compound, symmetry, system, functional, remark, result, measured
monoclinic CdPb2O2Cl2, C2/m, free holes, HSE06 + SOC, -, "Seebeck coefficient (1e+18 cm⁻³ doping, 900 K) 736 uV/K; Seebeck coefficient (1e+19 cm⁻³ doping, 900 K) 538 uV/K; Seebeck coefficient (1e+20 cm⁻³ doping, 900 K) 343 uV/K; Seebeck coefficient (1e+21 cm⁻³ doping, 900 K) 161 uV/K", -
rhombohedral Ni6La2B, R-3m, -, r2SCAN meta-GGA, -, ε_1 at 633 nm 9.3; imaginary part of the dielectric function at 633 nm 25, -
monoclinic C14H8S2, P21/c, -, r²SCAN+rVV10, -, average QTAIM atomic volume of C 11.0 Å^3; average QTAIM atomic volume of H 6.8 Å^3; average QTAIM atomic volume of S 23.9 Å^3, -
orthorhombic GaKRb2As2, Ibam, -, r²SCAN+rVV10, -, energy above the ground-state hull 0.0 meV per atom; cohesive energy per atom 2.55 eV atom⁻¹; mass per unit volume 3.70 g/cm³, -
monoclinic ThCrBaN4, P21/m, -, r2SCAN meta-GGA, -, hole effective mass m_h* at 4° to the [101] axis 1.3 mₑ; m_h* along b 1.7 mₑ; hole effective mass m_h* at 10° to the [10−1] axis 15 mₑ, -
tetragonal dicobalt boride, I4/mcm, -, PBEsol+SOC, -, magnetic moment per atom 0.6 μB per atom, "saturation moment per atom 0.5222 μB (single crystal, easy-axis spontaneous magnetization from Arrott-Belov plots)"
HZO, Pc, "Sr_{Hf}-La_{Zr} complex, alloy with ordered site occupancy", PBE0, -, binding energy of the complex for (La_{Zr}-Sr_{Hf}) (q = 0) formed from La_{Zr} (q = 0) + Sr_{Hf} (q = 0) (energy released on pairing) 0.38 eV; binding energy of the complex for (La_{Zr}-Sr_{Hf}) (q = -1) formed from La_{Zr} (q = -1) + Sr_{Hf} (q = 0) (energy released on pairing) 0.34 eV; binding energy of the complex for (La_{Zr}-Sr_{Hf}) (q = -3) formed from La_{Zr} (q = -1) + Sr_{Hf} (q = -2) (energy released on pairing) -0.17 eV, -
CaCd2PdPt, Cmcm, -, r²SCAN+rVV10, -, atomic volume 21 Å³/atom, -
Co25Al4, I-43m, -, r2SCAN meta-GGA, -, PDOS(E_F) of cobalt 3d orbitals per eV per atom of Co 0.94; PDOS(E_F) of aluminum 3p orbitals per eV per atom of Al 0.31, -
monoclinic WNb12Ta3Cu16O48, C2, -, r2SCAN meta-GGA, the magnetic order is undecided, magnetic moment per atom 0.0 μB per atom, -
orthorhombic AlFe2, Cmcm, -, r2SCAN meta-GGA, -, ε_2^inter(0.5 eV) 76; ε_2^inter(0.75 eV) 50; ε_2^inter(1 eV) 32; ε_2^inter(1.25 eV) 20; ε_2^inter(1.5 eV) 15; ε_2^inter(2 eV) 13, -
cubic Zn23Dy6, Fm-3m, -, r2SCAN meta-GGA, -, reflectivity at 450 nm 58 %; reflectivity at 550 nm 59 %; reflectivity at 633 nm 60 %; reflectivity at 650 nm 60 %, -
tetragonal Rh2CoFe5, I4/mmm, "(001) biaxial strain, ε = -2.25%", rMS-RPBEl, -, magnetic moment per atom 2.3 μB per atom, -
tetragonal Ni9Mn2As, P4/mmm, -, r2SCAN meta-GGA, -, g(E_F) 0.54 per eV per atom, -
tetragonal Ga3AgBa, I4mm, "(001) biaxial strain, ε = +1.6%", r2SCAN meta-GGA, doubtful, energy relative to the unstrained structure 2.833 meV per atom, -
tetragonal lithium zinc thiophosphate, I-4, T/K = 600, r2SCAN meta-GGA, -, lattice contribution to the thermal conductivity parallel to a 2.0 W/mK; b-direction phonon thermal conductivity k_ph 2.0 W/mK; κ_L along c 2.6 W/mK, -
tetragonal Be3MnTi4, P4/mmm, -, r2SCAN meta-GGA, -, electron occupation of the 3d subshell per titanium atom 2.8; centre of gravity of the occupied Ti 3d states with respect to the Fermi energy -1.56 eV; electron occupation of the 3d subshell per manganese atom 6.0; centre of gravity of the occupied Mn 3d states with respect to the Fermi energy -1.38 eV, -
film of Sr3Ti2O7(001) on Li2S(110), -, -, r²SCAN+rVV10, -, work of separation 0.971 J/m2; minimum interfacial distance 1.93 angstrom; potential step due to the interface dipole -2.14 eV, -
monoclinic Ni4ZnO5, C2/m, "(010) surface, terminated by Ni4ZnO5 over Ni4ZnO5", r²SCAN+U, -, sphere-integrated magnetic moment of the topmost nickel atoms 1.60 μB, -
cubic ULuBa2O6, Fm-3m, -, r²SCAN+U, -, atomic volume 16 Å³/atom, -
Y3Mn4Ge4, Immm, -, r2SCAN meta-GGA, -, mass per unit volume 6.108 g/cm³; mean distance to the closest neighbouring atom 2.702 angstrom; lattice parameter a 4.172 angstrom; b 7.204 angstrom; cell parameter along the c axis 14.06 angstrom; mean distance d_avg of the 5 nearest atoms from the Mn site 2.635 angstrom, -
Au2SnO4, C2, -, r²SCAN+rVV10, -, calculated VBM–CBM gap 0.1 eV, -
tetragonal Cd4TeSeS2, I-42m, -, HSE06 hybrid DFT, -, ε_∞ 5.94; index of refraction 2.44; birefringence Δn 0.006; electronic zero-frequency reflectivity R(0) 0.175; electronic contribution to the polarizability 33.3 Å³ per formula unit, -
Ta3Be2, P4/mbm, (111) surface, r2SCAN meta-GGA, -, electron work function 4.5 eV, -
Sn5Se7, C2/m, -, Boltzmann equation in r²SCAN, -, off-diagonal share of the lattice thermal conductivity at 300 K from r2SCAN Boltzmann transport 17.92 %; mean relative phonon linewidth at 300 K (r2SCAN) 4.3 %, -
"Pmc21 ScAlN2(100) [wurtzite (11-20)] on Pnnm OsP2(010), fit 2", -, -, r²SCAN+rVV10 with HSE06 band edges, -, valence band offset E_v(ScAlN2) − E_v(OsP2) -1.20 eV; conduction band offset E_c(ScAlN2) − E_c(OsP2) 1.63 eV, -
Sr3Ca4Sn4, Immm, -, r²SCAN shifted to the HSE06 gap + SOC, -, "calculated absorption threshold measured from the band-gap energy 0.29 eV; direct absorption onset at α = 10 μm⁻¹ 1.29 eV; linear absorption coefficient (direct transitions, 589 nm) 52 per μm; maximum theoretical PV efficiency for a 0.5-micrometer-thick absorber (direct absorption only) 3.8 %", -
monoclinic MoSr3N4, C2/c, -, r2SCAN meta-GGA, -, enthalpy of formation -1.1 eV atom⁻¹, -
Co-Cl boracite (Co3B7O13Cl), R3c, -, r²SCAN+U and HSE06, -, highest infrared-active longitudinal optical mode frequency 1413 cm-1, -
rhombohedral Co3NiTe8, R-3m, -, r²SCAN+rVV10, -, g(E_F) 0.40 per eV per atom, -
orthorhombic C10H14N8O5, Pmmn, -, r²SCAN+rVV10 shifted to the HSE06 gap, -, long-wavelength refractive index 1.68; ε_∞ 2.83; refractive index at a wavelength of 589 nm 1.70; double refraction at long wavelengths 0.082; birefringence value (Δn) at λ = 589 nm 0.086; Abbe number V_d 56, -
La2BiSb, P4/mmm, -, r2SCAN meta-GGA, -, mass per unit volume 6.992 g/cm³; mean distance to the closest neighbouring atom 3.306 angstrom; lattice parameter a 4.676 angstrom; cell parameter along the c axis 6.611 angstrom; mean distance d_avg of the 6 nearest atoms from the Bi site 3.306 angstrom, -